Simulation summary

r2SCAN gives RbIrTeO₆ [P312] a V/N of 16.7 Å³/atom.
r2SCAN+rVV10 with HSE06 band edges predicts that SrO(100) on Hf₂N₂S(011̄1) has a VBM of SrO relative to Hf₂N₂S of -1.16 eV and a CBM of SrO relative to Hf₂N₂S of 1.86 eV.
rev-vdW-DF2 predicts that La8GeTe4S3 [R-3m] has a near-Fermi-level density of states (DOS, window half-width ≈ 0.4 eV) of 0.419 states/eV per atom.
r2SCAN+rVV10 gives Cr(110) on TiC(001) (rock salt structure) a work of separation W_sep of 3.47 J/m^2, a work of adhesion (capped at twice the metal surface energy) of 3.47 J/m^2, a θ_c of 84 deg and a separation between the metal and substrate slabs of 1.61 Å.
r2SCAN+rVV10 gives PdSb₂F₁₂ (palladium(II) hexafluoroantimonate) [P1̄] a palladium phonon band centre of 184 cm-1, an antimony phonon band centre of 237 cm-1 and a fluorine phonon band centre of 327 cm-1.
r2SCAN+rVV10 predicts that TbMg(111) on a CsN₃(110) substrate (remark: this method failed a lab check: work of separation) has a work of separation W_sep of 0.515 J/m^2.
Measurements on ZnTe (F-43m) find a band gap of 2.39 eV (2 K). DD-r2SCANH with spin-orbit coupling gives ZnTe (zinc telluride) [F4̄3m] a calculated bandgap energy of 2.19 eV.
PBEsol predicts that LaTi₂Zn [P4mm] has a calculated bandgap energy of 0.00 eV.
r2SCAN predicts that Sr₂ZnNpS₅ [Cmc2₁] has an average QTAIM atomic volume of Sr of 19.0 Å³, an average QTAIM atomic volume of Zn of 13.0 Å³, an average QTAIM atomic volume of Np of 18.9 Å³ and an average QTAIM atomic volume of S of 29.4 Å³.
r2SCAN with HSE06 band edges predicts that a hafnium-site vacancy (VHf) in distorted perovskite calcium hafnium sulfide (optimal growth conditions for forming the defect) (remark: further charges may be stable) has a formation energy (charge -2, Fermi level at VBM) of 5.27 eV and a formation energy (charge -4, Fermi level at VBM) of 7.01 eV.
r2SCAN shifted to the HSE06 gap gives NaInP₂S₇ [C2] a n_∞ of 2.18, a clamped-ion dielectric permittivity ε(∞) of 4.76, a refractive index at 589 nm of 2.29, a long-wavelength birefringence of 0.096, an optical birefringence at 589 nm of 0.132 and an Abbe number V_d of 14.
r2SCAN predicts that MoMnCo₆ [Pmm2] has a number of 4d electrons per molybdenum atom in filled states of 5.5, an E_F-referenced center of mass of the occupied Mo 4d partial DOS of -3.12 eV, a number of 3d electrons per manganese atom in filled states of 5.7, an E_F-referenced center of mass of the occupied Mn 3d partial DOS of -2.91 eV, a number of 3d electrons per cobalt atom in filled states of 7.8 and an E_F-referenced center of mass of the occupied Co 3d partial DOS of -2.54 eV.
r2SCAN gives TaVMo2 [Pmma] a width of the energy range where the principal components of Re ε differ in sign of 0.00 eV and an average imaginary part of the interband relative permittivity (800–2500 nm) of 38.
When CuInTe2 (I-42d) is measured, the refractive index is 3.05 (300 K, long-wavelength limit). When CuInTe2 (chalcopyrite, I-42d) is measured, the refractive index is 3.4. r2SCAN+rVV10 shifted to the HSE06 gap gives CuAu-ordered copper indium telluride [P4̄m2] an ordinary refractive index at 589 nm of 3.63 and a refractive index n_c at 589 nm of 3.97.
r2SCAN+SOC gives free carriers (electrons) in KB₅O₆(OH)₄·2H₂O [Aea2] a thermoelectric power (TEP) at 900 K with doping of 1e+18 per cubic centimetre of -570 μV/K, a thermoelectric power (TEP) at 900 K with doping of 1e+19 per cubic centimetre of -372 μV/K and a thermoelectric power (TEP) at 900 K with doping of 1e+20 per cubic centimetre of -185 μV/K.
r2SCAN with HSE06 band edges gives nitrogen replacing sulfur (NS) in AgCu₂PS₄ [I4̄2m] (remark: further charges may be stable) a no. of unpaired electrons for defect charge 0 of 1 and a no. of unpaired electrons for defect charge -1 of 0.00.